Computed values

formula  symmetry  case  observed  theory  result
tetragonal RuLaSi3  I4mm  -  a = 4.264 Å (single crystal, 300 K, single-crystal X-ray diffraction)  DFT-r2SCAN  lattice constant a 4.260 angstrom; lattice constant c 9.985 angstrom; ρ_calc 5.944 g/cm³; average nearest-neighbor distance ⟨dNN⟩ 2.521 angstrom
monoclinic SnGeSi4  Cm  -  -  DFT-r2SCAN  lattice constant a 13.25 angstrom; b-axis length 3.997 angstrom; lattice constant c 5.674 angstrom; ρ_calc 3.712 g/cm³; average nearest-neighbor distance ⟨dNN⟩ 2.396 angstrom; cell angle beta (conventional cell) 115.2 °
tetragonal FeNb2B2  P4/mbm  Ru_Fe, 1 of 6 replaced  -  DFT-PBEsol  lattice constant a 5.848 angstrom; lattice constant c 3.273 angstrom; average nearest-neighbor distance at the 4-coordinate dopant site 2.366 angstrom; volume change per atom 0.946 %
BaIrPb  P4/nmm  at 8 GPa  -  DFT-r2SCAN  lattice constant a 4.511 angstrom; lattice constant c 7.584 angstrom; ρ_calc 11.55 g/cm³; average nearest-neighbor distance ⟨dNN⟩ 2.923 angstrom; shortest Pb–neighbor distance in the first coordination shell 2.722 angstrom; distance from Pb to its farthest first-shell neighbor 2.722 angstrom
tetragonal Sn2Cu2Sm  P4/nmm  -  a = 4.401, c = 10.095 Å (CaBe2Ge2 type)  DFT-PBEsol  lattice constant a 4.428 angstrom; lattice constant c 10.49 angstrom; ρ_calc 8.317 g/cm³; average nearest-neighbor distance ⟨dNN⟩ 2.713 angstrom; min. internuclear distance 2.503 angstrom
NbAsS  Immm  +1.5% uniaxial strain along [001]  -  DFT-PBEsol  lattice constant a 3.446 angstrom; b-axis length 4.947 angstrom; lattice constant c 12.04 angstrom; ρ_calc 6.468 g/cm³; average nearest-neighbor distance ⟨dNN⟩ 2.506 angstrom; shortest S–neighbor distance in the first coordination shell 2.552 angstrom
monoclinic Ga3BN3P  Cm  at 9 GPa  -  DFT-r2SCAN  lattice constant a 11.74 angstrom; b-axis length 3.138 angstrom; lattice constant c 5.512 angstrom; ρ_calc 5.402 g/cm³; average nearest-neighbor distance ⟨dNN⟩ 1.806 angstrom; shortest P–neighbor distance in the first coordination shell 1.912 angstrom
rhombohedral TaLi7O6  R3  S_O (6-fold site), 1 of 24 replaced  -  DFT-HSE06  lattice constant a 5.546 angstrom; lattice constant c 14.70 angstrom; average nearest-neighbor distance at the 6-coordinate dopant site 2.295 angstrom; volume change per atom 3.470 %